Computed values

β-Li$_3$Sb
functional: r2SCAN
a-axis lattice constant: 6.532 Å
D$_{calc}$: 3.398 g/cm3
mean distance to the closest neighbouring atom: 2.828 Å
measured: a = 6.56 Å (β, cubic), density 3.29 g/cm³ (β)

hexagonal KCa(CO$_3$)F in P$\bar{6}$m2, hexagonal
functional: r2SCAN
optical dielectric constant calculated with r2SCAN: 2.33

O'3-NaNiO$_2$ in C2/m, monoclinic
functional: r²SCAN+U
D$_{calc}$: 4.80 g/cm3
measured: density 4.72 g/cm³ (monoclinic low-temperature form)

orthorhombic BrCl in Cmcm, orthorhombic
functional: r²SCAN+rVV10
lowest optic-mode frequency ω$_{opt}$,min: 29 cm^-1
highest phonon frequency at Γ with the non-analytical term correction: 281 cm^-1
combined spectral width of the hyperbolic regions: 219 cm^-1
lowest polar phonon frequency: 29 cm^-1

trigonal NbSeTe in P3m1, trigonal, +1.5% biaxial strain in the (0001) plane
functional: PBE+D3(BJ)
remark: doubtful
average DOS within approximately ±0.4 eV of the Fermi level: 0.754 states/eV per atom

zinc-blende GaP in F-43m, -3% biaxial strain in the (111) plane
functional: PBEsol
lowest zone-center optical phonon frequency (negative if imaginary): 370.8 cm^-1
mean high-frequency relative permittivity: 10.43
orientationally averaged refractive index in the long-wavelength limit: 3.229
measured: unstrained GaP (F-43m): electronic permittivity 9.11, refractive index 3.0137 (at 4000 nm, minimum deviation)

hexagonal KLiMoO$_4$ in P6$_3$, hexagonal
functional: r2SCAN
D$_{calc}$: 2.95 g/cm3
formation energy ΔE$_{cp}$ relative to the most competing phases: -6 meV per atom
E$_{coh}$: 5.08 eV atom⁻¹

trigonal Mg$_3$Hg$_5$S$_7$Se in P3m1, trigonal
functional: MACE-MPA-0 (machine-learned potential)
lowest zone-center optical phonon frequency (negative if imaginary): 15.05 cm^-1

orthorhombic ScZnSi in Pnma, orthorhombic
functional: r2SCAN
shear modulus G: 65 GPa
E: 162 GPa

Rh5B4 in P63/mmc
functional: r2SCAN
atomic volume: 11 Å3/atom
measured: volume 10.72 Å³/atom (diffraction)

Ti4O5 in I4/m
functional: r2SCAN
D$_{calc}$: 5.00 g/cm3
formation energy ΔE$_{cp}$ relative to the most competing phases: 56 meV per atom
E$_{coh}$: 6.61 eV atom⁻¹
total density of states (TDOS) at E$_F$: 0.39 per eV per atom

rock-salt NaH
functional: PBEsol
computed bandgap energy: 3.6 eV

rhombohedral HfNb$_4$SnC$_4$ in R3m, rhombohedral
functional: PBEsol
atomic volume: 13 Å3/atom

(0 1 0) orthorhombic RuVO$_4$ surface in Cmmm, orthorhombic, 13.1 Å film
functional: LDA
computed bandgap energy: 0.0 eV

cubic K$_2$ReI$_6$ in Fm$\bar{3}$m, cubic
functional: r²SCAN+rVV10
D$_{calc}$: 4.86 g/cm3
formation energy ΔE$_{cp}$ relative to the most competing phases: 23 meV per atom
E$_{coh}$: 2.84 eV atom⁻¹

monoclinic Na$_3$LaAl$_2$P$_4$ in P2/m, monoclinic
functional: r2SCAN
net spin moment: 0.0 μ_B/atom